{"formula": "AgO4STl", "sg": "#173", "xc": "HSE06", "computed E_g [eV]": 4.76}
{"formula": "K3Nd(C2O4)3·3H2O", "sg": "#2", "xc": "HSE06", "remark": "4f levels left out", "computed E_g [eV]": 4.93}
{"formula": "IrPd2Te2", "sg": "#72", "xc": "HSE06", "computed E_g [eV]": 0.00}
{"formula": "Cu2HgSnS4", "sg": "I-42m", "expt.": "band gap = 0.9 eV (powder, diffuse reflectance)", "xc": "N12-SX", "computed E_g [eV]": 0.74}
{"formula": "BaO4U", "sg": "#57", "xc": "HSE06", "computed E_g [eV]": 4.04}
{"formula": "AlNaTe2", "sg": "#140", "xc": "HSE06", "computed E_g [eV]": 2.02}
{"formula": "ordered Sc0.125Al0.875N", "sg": "#8", "xc": "HSE06", "computed E_g [eV]": 5.35}
{"formula": "AlGeO3", "sg": "P-31m", "case": "at 2.5 GPa", "xc": "r2SCAN", "computed E_g [eV]": 4.23}
{"formula": "CCaO3", "sg": "#44", "xc": "rSCAN", "computed E_g [eV]": 5.23}
{"formula": "AgAl2GaZn", "sg": "#11", "xc": "r2SCAN", "computed E_g [eV]": 0.00}
{"formula": "Mn5Te8", "sg": "#164", "xc": "HSE06", "computed E_g [eV]": 0.00}
{"formula": "ordered LiBa0.5Sr0.5As0.5P0.5", "sg": "#156", "xc": "HSE06", "computed E_g [eV]": 1.62}